Within DFT-r2SCAN, Y4Au9Al13 (P-6m2) is found to have a resistivity times mean free path along worst axis of 29.5 ×10⁻¹⁶ Ω m².
Ba2NiTaO6 (Fm-3m) was studied in r²SCAN+U, where its electrons per atom (filled shells, Ba 5p) equals 5.9, its band centre from the Fermi level (filled shells, Ba 5p) equals -10.10 eV, its electrons per atom (filled shells, Ni 3d) equals 8.1, its band centre from the Fermi level (filled shells, Ni 3d) equals -3.17 eV, its electrons per atom (filled shells, Ta 5d) equals 2.5 and its band centre from the Fermi level (filled shells, Ta 5d) equals -3.43 eV.
Within DFT-r2SCAN, ScHfRuZn intermetallic (P4mm, no. 99) is found to have a states at Fermi level with spin-orbit coupling of 0.44 per eV per atom and a cohesive energy with spin-orbit coupling of 4.97 eV/atom.
Bi2MnTe4 (manganese bismuth telluride) (R-3m, no. 166) was studied in r²SCAN+rVV10, where its mean electron effective mass equals 0.40 electron masses.
La2Rh2Au intermetallic (P4/mbm, no. 127) was studied in DFT-r2SCAN, where its field gradient Vzz (La) equals -9.93 ×10²¹ V/m², its quadrupole coupling size (La) equals 49.5 MHz, its highest NQR line (La) equals 9.81 MHz, its field gradient Vzz (Rh) equals 12.8 ×10²¹ V/m² and its field gradient's asymmetry (Rh) equals 0.29.
Na2CaPuBr8 (sodium calcium plutonium bromide) (P2/m, no. 10) was studied in r²SCAN+U, where its energy above hull equals 37 meV/atom and its density equals 4.02 g/cm³.
Ca3Y3MgSe8 (R-3m) was studied in r²SCAN+rVV10, where its shear modulus equals 37.7 GPa, its Young's modulus equals 93.4 GPa, its Poisson ratio equals 0.24, its density equals 4.49 g/cm³, its hydrostatic bulk modulus equals 59.5 GPa and its universal anisotropy index equals 0.72.
Within DFT-r2SCAN, Sc4IrIn3 intermetallic (P4/mmm, no. 123) is found to have a log moment slope with log volume of 0.70 and a hydrostatic bulk modulus of 84.8 GPa.
Within DFT-r2SCAN, ε-iron monosilicide is found to have a bulk modulus of 197 GPa. Experimentally, it has a bulk modulus of 168.9 GPa (ultrasonic interferometry with synchrotron X-rays).
C8H11Cl2O2PPd (P-1) was studied in r²SCAN+rVV10, where its energy above hull equals 154 meV/atom, its cohesive energy equals 4.49 eV/atom and its density equals 2.07 g/cm³.
Holes in Sr2Sb2O2Se3 (C2/m) was studied in HSE06 + SOC, where its Seebeck coefficient at 300 K (doping 1e+18 per cm³) equals 408 μV/K, its Seebeck coefficient at 300 K (doping 1e+19 per cm³) equals 218 μV/K, its Seebeck coefficient at 300 K (doping 1e+20 per cm³) equals 83 μV/K and its Seebeck coefficient at 300 K (doping 1e+21 per cm³) equals 31 μV/K.
Within DFT-r2SCAN, TiTaB (titanium tantalum boride) (Cmcm, no. 63) is found to have a magnetisation of 0.27 T and a spin polarisation at Fermi level of 8 %.
Within DFT-r2SCAN, Ca2Pt2Zn3Ga intermetallic (Cm, no. 8) is found to have a mean Bader basin volume (Ca) of 13.7 Å³, a mean Bader basin volume (Pt) of 26.3 Å³, a mean Bader basin volume (Zn) of 18.1 Å³ and a mean Bader basin volume (Ga) of 18.8 Å³.
Sc2Pd3Ga intermetallic (P-3m1, no. 164) was studied in DFT-r2SCAN, where its states at the Fermi level per eV per atom of its element (Sc 3d) equals 0.66, its states at the Fermi level per eV per atom of its element (Pd 4d) equals 0.24, its states at the Fermi level per eV per atom of its element (Ga 4s) equals 0.051 and its states at the Fermi level per eV per atom of its element (Ga 4p) equals 0.57.
Within r²SCAN+U, PbY2CoO6 (P21/c) is found to have an energy above hull of 74 meV/atom, a density of 7.06 g/cm³ and a formation energy with spin-orbit coupling of -2.502 eV/atom.
Within DFT-r2SCAN, In2GaAlP4 (P3m1) (at 4 GPa) is found to have a volume of 22 Å³ per atom.